DFT results

tetragonal C16H8O10Sc2 (space group I4122) by r²SCAN+rVV10 (remark: has imaginary modes; without LO-TO splitting) -> highest phonon wavenumber at q = 0 (without LO–TO splitting) 3850 cm-1
tetragonal RuIrCaGe2 (space group I-4m2) by r2SCAN (remark: without LO-TO splitting) -> highest phonon wavenumber at q = 0 (without LO–TO splitting) 275 cm-1
trigonal ScLi2RbAs2 (space group P-3m1) by SG4 (remark: without LO-TO splitting) -> highest phonon wavenumber at q = 0 (without LO–TO splitting) 463 cm-1
trigonal ordered Ga0.25Al0.75As0.5Sb0.5 (space group P3m1), strained +2.25% in shear between [0001] and [11-20] by PBEsol (remark: without LO-TO splitting) -> highest phonon wavenumber at q = 0 (without LO–TO splitting) 353 cm-1
tetragonal InCoPt2 (space group P4/mmm), with the lattice vectors of Pt2AuIn by PBEsol (remark: without LO-TO splitting) -> highest phonon wavenumber at q = 0 (without LO–TO splitting) 161 cm-1
rhombohedral AgCa2LiF6 (space group R3) by PBEsol (remark: without LO-TO splitting) -> highest phonon wavenumber at q = 0 (without LO–TO splitting) 412 cm-1
InAl3Sb4 (space group R3m), on the lattice of GaAl3Sb4 by PBEsol (remark: without LO-TO splitting) -> highest phonon wavenumber at q = 0 (without LO–TO splitting) 337 cm-1
KInPo (space group P21/m) by PBEsol (remark: without LO-TO splitting) -> highest phonon wavenumber at q = 0 (without LO–TO splitting) 165 cm-1
rhombohedral MgRb2C2O6 (space group R-3m) by r2SCAN (remark: without LO-TO splitting) -> highest phonon wavenumber at q = 0 (without LO–TO splitting) 1428 cm-1
Sr2ScRuO6 (space group Fm-3m) by r2SCAN (remark: not the ground state; without LO-TO splitting) -> highest phonon wavenumber at q = 0 (without LO–TO splitting) 831 cm-1
tetragonal Zn2AuYGe (space group I4mm) by PBEsol (remark: without LO-TO splitting) -> highest phonon wavenumber at q = 0 (without LO–TO splitting) 231 cm-1
monoclinic C6H8N2O2 (space group P21/c), external pressure of 2 GPa by r²SCAN+D3(BJ) (remark: without LO-TO splitting) -> highest phonon wavenumber at q = 0 (without LO–TO splitting) 3196 cm-1
CuTaF6 (space group R-3) by r2SCAN (remark: without LO-TO splitting) -> highest phonon wavenumber at q = 0 (without LO–TO splitting) 644 cm-1
tetragonal PbTiO3 (space group P4mm) by r2SCAN (remark: without LO-TO splitting) -> highest phonon wavenumber at q = 0 (without LO–TO splitting) 741 cm-1 [measured: highest zone-centre phonon = 626.8 cm⁻¹ (tetragonal perovskite, ceramic, 300 K, unpolarised Raman)]
orthorhombic AlGa3BAs5 (space group Imm2) by PET-OMAD-S (machine-learned potential) (remark: without LO-TO splitting) -> highest phonon wavenumber at q = 0 (without LO–TO splitting) 562 cm-1
orthorhombic Sn7TiO16 (space group Immm) by r2SCAN (remark: without LO-TO splitting) -> highest phonon wavenumber at q = 0 (without LO–TO splitting) 771 cm-1
monoclinic TlBr2F (space group C2/m) by r²SCAN+rVV10 (remark: has imaginary modes; without LO-TO splitting) -> highest phonon wavenumber at q = 0 (without LO–TO splitting) 359 cm-1
InAl3P4 (space group Pmm2) by PBEsol (remark: without LO-TO splitting) -> highest phonon wavenumber at q = 0 (without LO–TO splitting) 438 cm-1
MoMn2Ga (space group Fm-3m) by PBEsol (remark: without LO-TO splitting) -> highest phonon wavenumber at q = 0 (without LO–TO splitting) 262 cm-1
InGa2AlO6 (space group R-3), +0.75% biaxial strain in the (0001) plane by r2SCAN (remark: without LO-TO splitting) -> highest phonon wavenumber at q = 0 (without LO–TO splitting) 687 cm-1
monoclinic Mg5SrTe6 (space group C2/m) by MACE-MPA-0 (machine-learned potential) (remark: without LO-TO splitting) -> highest phonon wavenumber at q = 0 (without LO–TO splitting) 236 cm-1
gamma-CuTi by PET-OMAD-S (machine-learned potential) (remark: without LO-TO splitting) -> highest phonon wavenumber at q = 0 (without LO–TO splitting) 304 cm-1
monoclinic RuMnP4 (space group P2/m), with the lattice vectors of MnRuAs4 by MACE-MPA-0 (machine-learned potential) (remark: without LO-TO splitting) -> highest phonon wavenumber at q = 0 (without LO–TO splitting) 325 cm-1
Zr6NiIn2 (space group P-62m) by PBEsol (remark: without LO-TO splitting) -> highest phonon wavenumber at q = 0 (without LO–TO splitting) 209 cm-1